Simulation summary

NaTaOCl₄ (C2, no. 5) | HSE06+D3(BJ) | calculated min. direct gap 4.150 eV
InSbSeTe₂ (R3m, no. 160) | M05 | calculated min. direct gap 1.403 eV | median energy of optical excitations 3.608 eV
chalcopyrite MgSnSb₂ | PBEsol | calculated min. direct gap 0.328 eV
ScS₂ (C2/m, no. 12), lattice parameters set to LuS₂ values | r²SCAN | calculated min. direct gap 1.962 eV
Ag2ScInS4 (I-4), +2.4% shear strain between [001] and [100] | r²SCAN+D3(BJ) | calculated min. direct gap 2.034 eV
HfSnS₄ (C2/m, no. 12) | r²SCAN | calculated min. direct gap 1.220 eV
BaSeP₂O₈ (C2/m, no. 12), ε_biax = -3% in the (001) plane | r²SCAN | calculated min. direct gap 3.270 eV
KNaPH (P3m1, no. 156), uniaxial strain ε = +3% along [11-20] | HSE06 | calculated min. direct gap 2.052 eV | reciprocal of the direction-averaged inverse hole effective mass 1.103 m_e | E(ε) − E(0) 2.263 meV atom⁻¹ | uniaxial tensile stress (negative in compression) 1.090 GPa
α-PbO2-type SnO₂ (Pbcn, no. 60) | r²SCAN+D3(BJ)-ATM | calculated min. direct gap 2.144 eV [measured: SnO2 (Pbcn): band gap = 3.74 eV (film, optical transmission)]
RbCl₂ (I4/mmm, no. 139) | BEEF-vdW | calculated min. direct gap 2.984 eV
C10H12N2O8S2 (P-1), +1% biaxial strain in the (001) plane | vdW-DF3-opt1 | calculated min. direct gap 3.278 eV
CsBiSSe (R3m, no. 160) | PBEsol | calculated min. direct gap 1.494 eV
MgGaAlSeSTe₂ (P1, no. 1), ε_biax = +1% in the (010) plane | HISS | calculated min. direct gap 3.132 eV
ordered Mg₁.₅Zn₀.₅SiO₄ (Cm, no. 8), uniaxial strain ε = +3% along [001] | RS-DDH | calculated min. direct gap 6.799 eV
thiourea (CH4N2S) (Pnma), at 1.5 GPa | HSE06+D3 | calculated min. direct gap 4.482 eV
NaAl₂S₃I (Cm, no. 8) | DD-r²SCANH | calculated min. direct gap 4.616 eV